First-principles data

Formula  Symmetry  System  Theory  Remark  Result  observed
monoclinic Pb4 S3 Te1  C2/m  +1.5% strain applied along the [100] axis  revM06  -  calculated direct gap Eg,dir 2.261 eV  -
LaCdO  P4/nmm  -  DFT (r2SCAN)  -  ρ 6.32 g cm⁻³; decomposition energy ΔEd (compound minus competing phases) 31 meV atom⁻¹; E_coh per atom 4.80 eV/atom; N(EF) 0.35 per eV per atom  -
Sc2IrNi3  R-3m  -  PBEsol+DMFT  -  maximum PM-phase persistent d-shell moment 0.092 μB; max. instantaneous d moment 1.030 μB; effective mass enhancement 1.301  -
monoclinic Ba1 O8 Sr1 Zr3  Cm  -  HSE06+BSE  -  binding energy of the first direct exciton 1.002 eV; lowest dipole-allowed exciton energy 4.790 eV; refractive index at 589 nm including excitonic effects 2.045  -
Cr2WF8  P-1  -  r²SCAN+U and HSE06  -  strongest infrared line wavenumber 505 cm-1; integrated IR intensity (strongest peak) 873 km/mol; summed IR intensity ΣI_IR 3392 km/mol; highest polar LO phonon frequency 640 cm-1  -
Pd1 Pt1 Sc2  -  (110) thin film, thickness ≈ 9 Å, Ru substituted for the outermost Pd  HISS+SOC  doubtful  density of electronic states g(E) within roughly 0.2 eV on either side of the Fermi level 0.393 states/eV per atom  -
KNa2SbCl6  R3  neutral K interstitial, 30-atom cell, from the pure elements  DFT (PBEsol)  -  defect formation enthalpy ΔHf -0.44 eV  -
tetragonal In1 N1 S2 Th1  P4/nmm  -  r²SCAN shifted to the HSE06 gap  -  calculated absorption onset relative to the band gap 0.58 eV; optical absorption edge at 10 μm⁻¹ (direct transitions only) 3.21 eV; direct-transition absorption coefficient α(589 nm) 3.0 per μm; maximum theoretical PV efficiency for a 0.5-micrometer-thick absorber (direct absorption only) 17.7 %  -
Al(111) on Mg-ended KMgF3(001) (cubic perovskite structure)  -  -  r²SCAN+rVV10  -  interfacial separation 2.45 Å  -
monoclinic Al1 Cd1 Cu1 Te3  Cm  substitutional Li on the Cd site  r²SCAN+rVV10 with HSE06 band edges  -  no. of unpaired e⁻ (charge 0) 1; no. of unpaired e⁻ (charge -1) 0.00  -
Sr3ZnRhO6  R-3c  -  DFT (r2SCAN)  -  Rh–O nearest-neighbor distance 2.01 Å; Zn–O nearest-neighbor distance 2.19 Å; Sr–O nearest-neighbor distance 2.48 Å  -
monoclinic C3 N2 Nb8  C2/m  -  DFT (r2SCAN)  -  imaginary part of the interband dielectric function at 3 eV 18; imaginary part of the interband dielectric function at 5 eV 12  -
Pm-3m HoMg(110) on R-3c LaAlO3(11-20)  -  -  r²SCAN+rVV10  this method failed a lab check: work of separation  work of separation W_sep 2.64 J m-2  -
orthorhombic In11 Sr3  Immm  -  DFT (r2SCAN)  -  SC gap 0.15 meV; relative variation of the superconducting energy gap Δ 31 %; London penetration depth λL 57 nm; ξ 660 nm; phonon-enhanced Sommerfeld coefficient 19 mJ/(K² mol of formula units); spin-summed density of states at the Fermi energy 0.36 per eV per atom  -
orthorhombic Sr2 Zn3  Immm  -  DFT (r2SCAN)  -  formation energy -0.24 eV/atom  -
monoclinic Fe5 Ni7  C2/m  -  DFT (r2SCAN)  -  K0 195 GPa  -
orthorhombic Cu5 La2 Pt5  Pmmm  -  DFT (r2SCAN)  -  real part of the dielectric function at 633 nm -4.5; imaginary part of the relative permittivity at 633 nm 26  -
tetragonal Fe2 Pd1 Rh1  P4/mmm  -  DFT (r2SCAN)  -  d ln μ/d ln V of the magnetic moment μ 0.31; B 188 GPa  -
K3ThF7  Cm  -  DFT (r2SCAN)  -  r²SCAN energy gap without spin-orbit interaction 6.87 eV  -
monoclinic Br5 K1 Li1 Pu1  C2/c  -  r²SCAN+rVV10  -  absolute local spin moment on Pu including SOC 4.64 μB; net μ_spin (SOC) 4.86 μB per formula unit  -
monoclinic Ba1 O5 Pt2  C2/m  -  DFT (r2SCAN)  the magnetic order is undecided  largest local moment 0.19 μB; magnetization 0.03 T; magnitude of the spin polarisation P at the Fermi energy 40 %; FM stabilisation energy against the most favourable competing order 1 meV per magnetic atom  -
K2Bi2SnS6  C2/m  -  r²SCAN with spin–orbit coupling  -  SOC-induced valence-band spin splitting 0.00 meV; valence-band spin-splitting coefficient α 0.00 eV Å; spin splitting of the conduction band 0.00 meV; CB spin-splitting coefficient α 0.00 eV Å  -
triclinic Au2 In1 Sb1  P1  -  DFT (r2SCAN)  -  density of electronic states g(E) within roughly 0.4 eV on either side of the Fermi level 0.373 states/eV per atom  -
cubic Cr3 Ir1  Pm-3n  -  DFT (r2SCAN)  -  max. phonon frequency 289 cm-1; average phonon wavenumber 195 cm-1; Debye temp. (from avg. phonon frequency) 375 K; width of the widest forbidden frequency range between phonon bands 16 cm-1; zero-point energy 36.3 meV atom⁻¹; specific isochoric heat capacity cv at T = 298 K 0.265 kJ/(kg K)  Debye temperature = 449 K (calorimetric, specific heat)